Simulation summary

## YSiTe3 in P-31m
r2SCAN and r2SCAN+rVV10 results
highest polar longitudinal frequency: 361 cm-1

## MgAl2Se4 in R-3m, F on Se's site, site 6c at 0 0 0.3, in the growth that favours it most
r2SCAN+rVV10 with HSE06 band edges results
formation energy with Fermi level at valence band top (charge +1): -0.45 eV
formation energy with Fermi level at valence band top (charge -1): 3.29 eV

## intermetallic Ir2Ga9 in Pc, No. 7
DFT (r2SCAN) results
volume: 16.4 Å³/atom
lab value: volume 16.48 Å³/atom (diffraction)

## La4Mg3Ge (lanthanum magnesium germanide) in P4/mmm, No. 123
DFT (r2SCAN) results
elastic constant (C11): 64.5 GPa
elastic constant (C12): 31.9 GPa
elastic constant (C13): 29.2 GPa
elastic constant (C33): 47.0 GPa
elastic constant (C44): 24.5 GPa
elastic constant (C66): 34.7 GPa